Calculated properties

| formula | space group | system | method | remark | result | experiment |
|---|---|---|---|---|---|---|
| InAsS3 | Pnma | S on As's site, in the growth that favours it most | r2SCAN+rVV10 with HSE06 band edges | - | formation energy with Fermi level in mid gap 0.90 eV | - |
| V5Te4 | C2/m | - | HSE06 | - | computed least direct gap 0.29 eV | - |
| corundum-type Mg4Ta2O9 | P-3c1 | - | r2SCAN0 | without LO-TO splitting | highest zone-center phonon 849 cm⁻¹ | highest zone-centre phonon 823 cm⁻¹ (powder, 84 K, Raman scattering) |
| amorphous Si61Al30Ge9 oxide | - | - | r2SCAN+rVV10 | a learned potential made the glass; this method failed its lab check; its conductivities tend to be low | Allen-Feldman thermal conductivity at 300 K 0.879 W/(m K); thermal diffusivity at 300 K 0.485 mm²/s | - |
| Re2SSe3 | P-1 | sheet, 3 layers | r2SCAN+D3(BJ) | - | surface ionization energy 5.46 eV | - |
| double perovskite NbYSr2O6 | - | - | derived from the RPA on formation and cohesion (on r2SCAN's orbitals) | - | formation energy per O atom by the RPA -5.62 eV | - |
| SnSr3Br4F4 | P4mm | - | r²SCAN | - | energy above hull 28 meV/atom; cohesive energy 4.39 eV/atom; density 4.90 g/cm³; formation energy with spin-orbit coupling -2.930 eV/atom | - |
| Sn2CaN2 | R-3m | temperature: 600, bands: hse06, carriers: holes, doping: 19 | phonons at Γ and the response to a field (r2SCAN) | - | static permittivity, as AMSET was given it 15.7; polar phonon's effective energy 61 meV | - |